First-principles data

## RbHoO2 (#166)
PBE results
density: 6.79 g/cm³
energy above competing phases: -76 meV/atom

## CsHg2Cl5 (I4/mcm)
r²SCAN+rVV10 results
formation energy: -1.19 eV per atom

## YNiCu4 (#187)
r²SCAN+rVV10 results
density: 7.93 g/cm³
energy above competing phases: -6 meV/atom
cohesive energy: 4.51 eV/atom
states at Fermi level: 0.52 per eV per atom

## Mg2AlTaO6 (R3)
HSE06 results
formation energy: -2.95 eV per atom

## YbNiAl4 (#63)
r2SCAN results
density: 5.59 g/cm³
energy above competing phases: -4 meV/atom
cohesive energy: 4.04 eV/atom
states at Fermi level: 0.36 per eV per atom

## ScMo3C3 (#221)
r2SCAN results
formation energy: -0.21 eV per atom

## GaAl3O6 (R3)
revPBE+D3(BJ) results
calculated band gap: 4.55 eV
experiment: GaAl3O6 (alloy, R-3c): band gap 7.88 eV (film, XPS energy-loss onset)

## Y2O2(CN2) (#194)
r2SCAN results
mean electron effective mass: 0.83 electron masses